| Formula | Space group | Case | Method | Remark | Result | observed |
|---|---|---|---|---|---|---|
| Bi(0001)/monolayer GaS | - | - | r2SCAN+rVV10 with HSE06 band edges | this method failed a lab check: a barrier's change between two contacts, against spectra | electron injection barrier 0.422 eV; hole injection barrier 2.85 eV | - |
| clinopyroxene zinc metasilicate | #15 | - | r2SCAN | - | V/N 11.1 A^3/atom | volume 11.05 Å³/atom (diffraction) |
| TiTa2 | P-3m1 | - | r2SCAN+D4 | - | magnetic moment 0.00 μ_B/atom | - |
| Ba2MgAs2 | Cmc21 | La on Ba's site, site 4a at 0 0.04 0 | DD-RSH-CAM | - | (0/+) CTL above the VBM 1.57 eV; (0/+) CTL below the CBM 0.02 eV | - |
| PdPtAgTa | #119 | - | PBEsol | - | lowest Γ-point phonon frequency excluding acoustic modes (imaginary reported as negative) 113.5 cm^-1; ab-plane electron-phonon resistivity at 300 K 33.82 micro-ohm cm; phonon-limited electrical resistivity ρ$_c$ at 300 K 136.1 micro-ohm cm; electron-phonon coupling strength λ 0.516; electronic mean free path at T = 300 K 3.910 nm | - |
| SnSc$_2$Te$_4$ | #12 | - | Boltzmann equation in r2SCAN+rVV10 | without scattering by electrons | κ$_{ph}$ anisotropy ratio (max/min, 300 K, r2SCAN-BTE) 1.68; lowest directional κ$_L$ at 300 K (r2SCAN, phonon BTE) 1.07 W/(m K); mean κ$_{lat}$ at T = 300 K obtained by solving the phonon Boltzmann equation with r2SCAN force constants 1.38 W/(m K) | - |
| MgSc$_6$Y | #187 | - | r2SCAN | - | density of states at the Fermi energy 0.88 per eV per atom | - |
| scandium sesquitelluride | #70 | - | HSE06 + SOC | - | undoped electrical conductivity over relaxation time at 300 K 0.014 ×10¹⁸ per Ω m s; undoped electrical conductivity over relaxation time at 600 K 0.48 ×10¹⁸ per Ω m s; undoped electrical conductivity over relaxation time at 900 K 1.9 ×10¹⁸ per Ω m s | - |
| Ni4PdAu | F-43m | - | r2SCAN | - | magnetization 0.39 T; spin polarization at E$_F$ -68 % | - |
| ordered YTe$_{0.25}$S$_{0.75}$ | #194 | - | r2SCAN | - | heat of formation -2.10 eV/atom | - |
| ordered Ba$_{0.5}$Ca$_{0.5}$Se | #160 | - | r2SCAN+rVV10 shifted to the HSE06 gap | - | E$_{onset}$ (direct absorption, α = 1/μm) 3.32 eV; theoretical energy difference ΔE (absorption onset minus band gap) 0.49 eV; E$_{onset}$ (direct absorption, α = 10/μm) 3.68 eV; α at 589 nm (direct transitions only) 0.00 per μm; ideal solar cell efficiency for a 0.5 μm thick absorber with direct absorption only 1.7 % | - |
| HfMgBi$_2$O$_6$ | #14 | Hf(4f) photoemission peak, reference: hafnium, in space group 194 | r2SCAN | - | BE relative to the VBM 14.26 eV; ΔBE 0.06 eV; initial-state contribution to the binding energy shift -1.67 eV; core-hole screening contribution to the binding energy shift 1.72 eV | - |
| triniobium germanide | #86 | - | r2SCAN | - | ρ 8.34 g cm⁻³; formation energy ΔE$_{cp}$ relative to the most competing phases 7 meV atom⁻¹; cohesive energy per atom 6.17 eV/atom; density of states at the Fermi energy 0.60 per eV per atom | Nb3Ge (β-W type, Pm-3n): density 8.47 g/cm³ (X-ray density) |
| TaCa$_6$O$_8$ | #225 | - | r2SCAN | - | V/N 14.2 A^3/atom | - |
| CuCeOTe | #11 | - | r2SCAN | - | absolute value of the nuclear quadrupole coupling constant of oxygen 0.219 MHz; highest nuclear quadrupole resonance frequency of oxygen 0.064 MHz; electric field gradient V$_{zz}$ at Te 7.53 ×10²¹ V/m²; Te quadrupolar asymmetry parameter η$_Q$ 0.30 | - |
| strontium copper tellurate | #87 | - | Boltzmann equation in r2SCAN+U | - | wave-like tunneling fraction of the lattice thermal conductivity at 300 K from the Boltzmann transport equation with r2SCAN+U 12.65 %; mean relative phonon linewidth at 300 K (BTE, r2SCAN+U) 4.01 % | - |
| TaInSr$_2$O$_6$ | #12 | hole carriers | HSE06 + SOC | - | Seebeck coefficient α for a doping density of 1e+18/cm³ at 600 K 826 μV K⁻¹; Seebeck coefficient α for a doping density of 1e+19/cm³ at 600 K 628 μV K⁻¹; Seebeck coefficient α for a doping density of 1e+20/cm³ at 600 K 430 μV K⁻¹; Seebeck coefficient α for a doping density of 1e+21/cm³ at 600 K 236 μV K⁻¹ | - |
| hexagonal Nb$_3$Te$_4$(11$\bar{2}$0)/trigonal SnS$_2$(0001) interface | - | - | r2SCAN+rVV10 with HSE06 band edges | this method failed a lab check: a barrier's change between two metals on one substrate | electron injection barrier 0.437 eV; hole injection barrier 1.85 eV | - |
| Ca$_3$P$_4$ | #43 | - | HSE06 + SOC | - | undoped electrical conductivity over relaxation time at 900 K 0.0018 ×10¹⁸ per Ω m s | - |
| PbCoIrO$_6$ | #163 | - | r2SCAN | - | DOS within ~0.4 eV of E$_F$ 0.621 states/eV per atom; total-energy difference E − E(ordered P312) 0.708 meV atom⁻¹ | - |
| Ag5Au6Bi | Immm | - | r2SCAN | - | DOS at E$_F$ with SOC 0.29 per eV per atom | - |
| In$_5$Rh$_2$Mg$_4$ | #10 | - | r2SCAN | - | elastic stiffness C46 4.7 GPa | - |
| DyCsGeI$_6$ | #149 | - | r2SCAN+rVV10 | - | in-plane (ab) electron effective mass 2.7 mₑ; effective mass of electrons along the crystallographic c axis 5.7 mₑ | - |
| ordered Sr$_5$N$_2$Se$_{0.5}$S$_{1.5}$ | #1 | - | HSE06 | - | theoretical bandgap energy 1.62 eV | - |
| Al2GeO5 | Pnnm | (121) surface, ending in Al (out of AlO) over 2 O (out of Al2Ge2O7), Al, O, Al2Ge2O5 (out of Al2Ge2O7), O (out of AlO) and O, from the bulk band edges | HSE06 | - | surface EA 2.74 eV | - |
| CuAu-type PtNi | - | - | r2SCAN | - | ρλ product along the least favorable axis 6.32 ×10⁻¹⁶ Ω m²; spin polarisation of the current 13 % | - |
| Sc3Zr4Tc16Zn | P3m1 | - | r2SCAN | - | heat of formation -0.27 eV/atom | - |
| La$_2$BaS$_4$ | #62 | at T = 300 K | r2SCAN+rVV10 | - | frequency at which the normalised accumulated lattice thermal conductivity for 100 nm crystallites reaches 50% 51 cm^-1; frequency at which the normalised accumulated lattice thermal conductivity for 100 nm crystallites reaches 90% 115 cm^-1 | - |
| chalcopyrite ZnSiAs2 | I-42d | Zn vacancy, in the growth that favours it most | r2SCAN with HSE06 band edges | further charges may be stable | defect formation enthalpy with the Fermi energy at midgap 0.91 eV | - |
| orthorhombic dinickel silicide | - | - | revPBE | - | V/N 11.2 A^3/atom | volume 10.92 Å³/atom (diffraction) |
| RhCrV$_3$ | #12 | - | r2SCAN | - | electric field gradient V$_{zz}$ at Cr 1.94 ×10²¹ V/m²; Cr quadrupolar asymmetry parameter η$_Q$ 0.19; absolute value of the nuclear quadrupole coupling constant of chromium 7.03 MHz; highest nuclear quadrupole resonance frequency of chromium 3.54 MHz | - |
| NbAsS | #71 | uniaxially strained by -3% along [001] | PBEsol | - | lowest Γ-point phonon frequency excluding acoustic modes (imaginary reported as negative) -76.45 cm^-1 | - |